crystal, symmetry, case, functional, remark, result, experimental value
Y2PtSi, Amm2, -, r²SCAN, -, ε2^inter(0.5 eV) 35; ε2^inter(0.75 eV) 37; ε2^inter(1 eV) 31; ε2^inter(1.25 eV) 24; ε2^inter(1.5 eV) 22; ε2^inter(2 eV) 19, -
rock-salt ScN, Fm-3m, -, LDA, without LO-TO splitting, highest phonon wavenumber at q = 0 (without LO–TO splitting) 317 cm⁻¹, "ScN (Fm-3m): highest zone-centre phonon 340.7 cm⁻¹ (film, spectroscopic ellipsometry)"
Ba8Bi5Se, I-4, -, r2SCAN+rVV10, -, bulk resistivity times mean free path along the axis where the product is largest 65.8 ×10⁻¹⁶ Ω m², -
BaSnSiS4, P21/m, -, r2SCAN+rVV10, -, electron effective mass m* 0.49 mₑ, -
LiBa3Os2O9, P63/mmc, -, r²SCAN, -, bulk resistivity times mean free path along the axis where the product is largest 189 ×10⁻¹⁶ Ω m²; spin polarization of the current 100 %, -
Tl3Ca2PaS6, C2/m, -, r2SCAN+rVV10, -, mean atomic volume 26.2 Å^3/atom, -
LaBiPuO2, I4mm, -, r²SCAN, -, DOS(EF) (with SOC) 0.29 per eV per atom, -
BaTeS₃, Pnma, substitutional dysprosium impurity at the tellurium site, HSE06, 4f levels left out, (+/-) transition level above the valence band 1.12 eV; (+/-) transition level below the conduction band 1.56 eV, -
ScHf2Rh4Zn, R-3m, -, r²SCAN, -, unscreened plasma energy of the conduction electrons 4.26 eV; lowest plasmon excitation energy 12.52 eV; absorptance averaged over the solar spectrum in the opaque limit 48 %; visible transmittance T_vis at a film thickness of 10 nm 37 %; hyperbolic bandwidth 0.00 eV; mean interband ε″ (800–2500 nm) 29, -
NaTlGeF6, P312, -, r2SCAN with spin–orbit coupling, -, valence-band spin splitting Δv 2 meV; conduction-band spin splitting Δc 11 meV; coefficient α of the linear-in-k spin splitting in the conduction band 0.20 eV Å, -
TiClI3, P63mc, at 1.5 GPa, r²SCAN, -, theoretical lowest direct band-gap energy E_dir 1.943 eV, -
Cu4Si2SeS5, Cm, -, r²SCAN, -, theoretical smallest direct gap 1.61 eV, -
BaNi(CO3)2, R-3m, -, r2SCAN+U, -, magnetic moment 0.00 Bohr magnetons per atom, -
BaCa2Te3, P-3m1, -, HSE06 with spin–orbit coupling, -, number density of carriers of each sign without doping at 900 K 6.3e+14 per cm³, -
orthorhombic YGe3 (010) grown on tetragonal CaHI (001), -, -, r2SCAN+rVV10, this method failed a lab check: work of separation, work of separation 0.53 J/m2, -
Hf2TiZnN, P4/mmm, -, r²SCAN, -, 400–700 nm absorption cross section per volume of a sphere in water in the small-particle limit 12 μm²/μm³; 700–1350 nm absorption cross section per volume of a sphere in water in the small-particle limit 5.1 μm²/μm³, -
NbFe4Ir, F-43m, -, r²SCAN, -, unscreened plasma energy of the conduction electrons 2.87 eV; lowest plasmon excitation energy 17.46 eV; absorptance averaged over the solar spectrum in the opaque limit 39 %; visible transmittance T_vis at a film thickness of 10 nm 14 %; mean interband ε″ (800–2500 nm) 51, -
BaScSiF, P4/nmm, (100) plane strained biaxially by -0.75%, evGW0@PBEsol, -, theoretical lowest direct band-gap energy E_dir 1.820 eV, -
Ba2GeSb4S10, P42/mbc, "Sb vacancy, site 8h at 0.13 0.41 0", r2SCAN+rVV10 with HSE06 band edges, further charges may be stable, full width at half maximum of the emission band at 300 K for electron capture at charge 0 0.45 eV, -
KMoF4, P21/c, -, r²SCAN, -, density ρ 3.71 g/cm3; E_compound − E_competing phases 12 meV atom⁻¹; cohesive energy Ec 4.47 eV/atom, -
AuZn3, Pm-3m, -, GGA-PBEsol, -, electronic DOS in a window of about ±0.2 eV centered on the Fermi energy 0.242 states/eV per atom; average electron speed at the Fermi level 13.32 10⁵ m/s; polycrystalline shear modulus in the Voigt-Reuss-Hill approximation 25.33 GPa; Hill-averaged Young's modulus 70.94 GPa; second-order elastic constant C11 151.2 GPa; second-order elastic constant C12 102.3 GPa, -
cinnabar (HgS), -, "(11-20)-plane biaxial strain: +1.6%, cell clamped out of plane", HSE06+D3(BJ), -, lowest zone-center optical phonon frequency (negative if imaginary) 32.27 cm⁻¹, -
Mn2CoAl(110) surface, F-43m, terminated by Mn2CoAl over Mn2CoAl, r²SCAN, -, outward displacement of the outermost Mn atoms relative to the slab centre 0.06 Å; outward displacement of the outermost Co atoms relative to the slab centre -0.04 Å; outward displacement of the outermost Al atoms relative to the slab centre 0.09 Å, -
CaMnF6, C2/m, -, GGA-PBEsol, doubtful, electron effective mass m* 4.92 mₑ, -
Sc5Cu4Al, P4/mmm, "+4.5% strain along [100], no Poisson relaxation", SG4, -, electronic DOS in a window of about ±0.2 eV centered on the Fermi energy 0.738 states/eV per atom; elastic strain energy 12.78 meV atom⁻¹; uniaxial tensile stress (negative in compression) 5.265 GPa, -
Y2PdPt3Al4, P-4m2, -, r²SCAN, -, bulk resistivity times mean free path along the axis where the product is largest 28.3 ×10⁻¹⁶ Ω m², -
NaReO4, I41/amd, -, GGA-PBEsol, -, second-order elastic constant C44 4.39 GPa, -
Hf2Ni2Sn, Cmmm, -, r²SCAN, -, mean atomic volume 17.2 Å^3/atom, -
KSr2NpCl8, P2/m, -, r2SCAN+U, -, Sr quadrupolar coupling constant CQ (absolute value) 20.7 MHz; highest nuclear quadrupole resonance frequency of strontium 3.22 MHz, -
RuPd4NiSi3, Amm2, -, HISS, -, mean atomic volume 13.2 Å^3/atom, -
Pt2Ag13, P-1, -, r²SCAN, -, N(EF) 0.25 per eV per atom, -
Ca2Ti3O8, C2/m, "Al on Ti's site, site 2a at 0 0 0", r2SCAN with HSE06 band edges, further charges may be stable, no. of unpaired e⁻ (charge 0) 1; no. of unpaired e⁻ (charge -1) 0.00, -